Compound, Symmetry, Case, Theory, Remark, Result, lab value
distrontium stannate, No. 138, -, r²SCAN, -, main component V_zz of the EFG tensor at Sr -5.03 ×10²¹ V/m²; Sr-site field-gradient asymmetry parameter 0.46; magnitude of C_Q(Sr) 37.1 MHz; highest Sr NQR frequency 6.08 MHz; main component V_zz of the EFG tensor at Sn -7.74 ×10²¹ V/m²; Sn-site field-gradient asymmetry parameter 0.21, -
mercuric tellurite, No. 2, n-type conduction, HSE06 with spin–orbit coupling, -, thermopower at 600 K for a doping level of 1e+18 cm⁻³ -660 uV/K; thermopower at 600 K for a doping level of 1e+19 cm⁻³ -462 uV/K; thermopower at 600 K for a doping level of 1e+20 cm⁻³ -268 uV/K; thermopower at 600 K for a doping level of 1e+21 cm⁻³ -98 uV/K, -
Am2Ge, No. 189, -, r²SCAN, -, atomic volume 27.3 Å^3/atom, -
chromium(III) bromide, No. 148, -, revPBE, it relaxed far from the starting structure, maximum phonon frequency at Γ with the non-analytical term correction 286 cm^-1, -
InGa4N5, Cm, at 3 GPa, r²SCAN, -, CBM effective mass 0.14 m_0, -
IrK2O4, No. 12, -, r²SCAN, -, shortest Ir–O distance 1.82 Å; shortest K–O distance 2.68 Å, -
ZnLu2O4, No. 12, -, r²SCAN, -, average atomic basin volume of lutetium from Bader analysis 11.8 Å3; average atomic basin volume of zinc from Bader analysis 13.2 Å3; average atomic basin volume of oxygen from Bader analysis 14.0 Å3, -
BiPd4InSb2, No. 9, -, PBEsol+DMFT, -, long-time d-shell moment in the paramagnet (maximum over sites) 0.022 μ_B; largest instantaneous d-shell magnetic moment 0.717 μ_B; quasi-particle mass in units of the bare band mass 1.014, -
CdZn3Se4, Cm, -, RS-DDH, -, theoretical largest spacing between adjacent energy levels near the Fermi level 2.167 eV; theoretical energy gap between occupied and unoccupied states 2.167 eV, "CdZn3Se4 (alloy, F-43m): band gap 2.46 eV (film, 15 K, photoluminescence)"
I4/mmm Ba2ZrO4(001) covered by F-43m TiNiSn(100), -, -, r²SCAN+rVV10 with HSE06 band edges, -, barrier height for holes going from the film to the substrate 2.18 eV; barrier height for electrons going from the substrate to the film -1.83 eV, -
Pd2Mg4La, No. 65, -, r²SCAN, -, 5d-projected local density of states at the Fermi level per eV per lanthanum atom 0.96; 4f-projected local density of states at the Fermi level per eV per lanthanum atom 0.10; 4d-projected local density of states at the Fermi level per eV per palladium atom 0.14, -
H6O2ICl, No. 160, -, HSE06+D3, -, minimum optical phonon frequency ω_min at the Γ point (imaginary modes negative) 57.02 cm^-1, -
PtTiSi, No. 62, n-type conduction, HSE06 with spin–orbit coupling, -, largest ratio of power factor to scattering time at 300 K 5.2 ×10¹⁰ W/(m K² s); largest ratio of power factor to scattering time at 600 K 8.1 ×10¹⁰ W/(m K² s); largest ratio of power factor to scattering time at 900 K 8.9 ×10¹⁰ W/(m K² s), -
SnIn, No. 187, "(11-20) face, 19.4 Å thick layer", optPBE-vdW, doubtful: it includes the strain energy of another functional's geometry, E_surf 0.50 J m⁻², -
CuCaF4, No. 140, -, r²SCAN, -, B_0 88 GPa, -
La4Pt3Sn, Pmm2, -, r²SCAN, -, Drude plasma frequency 3.38 eV; r.m.s. Fermi speed 4.45 ×10⁵ m/s; ρ_0λ product 20.1 ×10⁻¹⁶ Ω m²; lowest plasma frequency ω_p 1.65 eV; ħω_p (max) 4.09 eV; ρλ along the most favorable axis 14.2 ×10⁻¹⁶ Ω m², -
ordered CdTe0.875S0.125, No. 216, -, "a calculation of effective masses (r²SCAN on HSE06's structure, without spin-orbit coupling)", -, splitting between the spin-up and spin-down conduction band minima 0.00 eV; splitting between the lowest and next conduction bands at the conduction band minimum 1.18 eV; minimum energy spacing between the highest and second-highest valence bands near the band edge 0.00 eV; effective hole mass m_h* along the direction of smallest mass 0.64 m_0; largest principal effective mass of holes 0.64 m_0; absolute VBM offset between spin channels 0.00 eV, -
NaSCN, Pnma, -, r²SCAN, -, specific heat at constant volume at 298 K 0.952 J/g·K, -
defect chalcopyrite zinc selenogallate, No. 82, "zinc-site lithium (Li_{Zn}), growth conditions most conducive to defect formation", r²SCAN with HSE06 band edges, further charges may be stable, formation energy at the VBM for charge state 0 0.89 eV; formation energy at the VBM for charge state -1 1.31 eV, -
V3W3Si2, R32, -, r²SCAN, -, ΔH_f -0.40 eV/atom, -
Cu2SrBaSe2F2, No. 99, "selenium-site nitrogen (N_{Se}), at (0, 0, 0.5), Wyckoff 1a", HSE06, -, charge-state transition level (0/1-) referenced to the VBM 0.91 eV; charge-state transition level (0/1-) under the CBM 1.62 eV, -
Y8P4Se3S, No. 166, -, r²SCAN, -, ε_1 at 633 nm 1.7; ε_2 at 633 nm 1.5, -
P6_3mc ZnO(11-20) deposited on I-42d CuBSe2(101), -, -, r²SCAN+rVV10, -, ideal work of separation (W_sep) 1.04 J m⁻²; smallest cross-interface atomic separation 1.94 Å; interfacial dipole 0.0230 eV, -
AlIr2NiZr3Mg2, No. 38, -, r²SCAN, -, free-carrier plasma energy without interband screening 3.38 eV; minimum unscreened plasma energy over polarizations 2.31 eV; lowest plasmon excitation energy 15.17 eV; Q_LSP (−ε′/ε″) at 633 nm 0.14; solar energy absorption of an opaque layer 40 %; visible transmittance T_vis at a film thickness of 10 nm 22 %, -
PdBaS2, No. 63, -, r²SCAN+rVV10, -, atomic volume 25.3 Å^3/atom, -
monoclinic zirconium oxide, -, chlorine-vacancy pair (Cl_{O}–V_{O}), HSE06, -, binding energy E_b (isolated defects minus complex) for Cl_{O}^{1+} + V_{O}^{2+} → (Cl_{O}–V_{O})^{3+} 0.49 eV; binding energy E_b (isolated defects minus complex) for Cl_{O}^{1+} + V_{O}^{1+} → (Cl_{O}–V_{O})^{2+} 0.28 eV; binding energy E_b (isolated defects minus complex) for Cl_{O}^{1+} + V_{O}^{0} → (Cl_{O}–V_{O})^{1+} 0.21 eV; binding energy E_b (isolated defects minus complex) for Cl_{O}^{0} + V_{O}^{0} → (Cl_{O}–V_{O})^{0} 0.36 eV; binding energy E_b (isolated defects minus complex) for Cl_{O}^{0} + V_{O}^{1-} → (Cl_{O}–V_{O})^{1-} 0.33 eV; binding energy E_b (isolated defects minus complex) for Cl_{O}^{1-} + V_{O}^{1-} → (Cl_{O}–V_{O})^{2-} 0.29 eV, -
GaCaSr2O, No. 123, -, r²SCAN+rVV10, -, imaginary part of the interband dielectric function at 0.5 eV 8.0; imaginary part of the interband dielectric function at 0.75 eV 7.4; imaginary part of the interband dielectric function at 1 eV 7.4; imaginary part of the interband dielectric function at 1.25 eV 8.8; imaginary part of the interband dielectric function at 1.5 eV 10; imaginary part of the interband dielectric function at 2 eV 9.7, -
IrCrTe, No. 38, -, r²SCAN+rVV10, -, magnetic moment per atom 0.10 μB/atom, -
InMgF5, No. 15, -, r²SCAN, -, stiffness coefficient c44 39.3 GPa; stiffness coefficient c55 68.1 GPa; stiffness coefficient c66 24.0 GPa; stiffness coefficient c15 61.0 GPa; stiffness coefficient c25 -25.6 GPa; stiffness coefficient c35 -19.1 GPa, -
ordered Mg0.2Cd0.8Te, No. 119, "tellurium monovacancy (V_{Te}), 2c site (0, 0.5, 0.25), most favorable growth conditions for this defect", r²SCAN+rVV10 with HSE06 band edges, further charges may be stable, defect formation enthalpy with the Fermi energy at midgap 1.84 eV, -
Nb5Mn2O4, No. 139, -, r²SCAN, -, magnetic moment per atom 0.00 μB/atom, -
Sr2AgZn4Ga3, P-4m2, -, r²SCAN, -, free-carrier plasma energy without interband screening 5.03 eV; minimum unscreened plasma energy over polarizations 4.40 eV; lowest plasmon excitation energy 11.75 eV; Q_LSP (−ε′/ε″) at 633 nm 0.21; solar energy absorption of an opaque layer 34 %; visible transmittance T_vis at a film thickness of 10 nm 23 %, -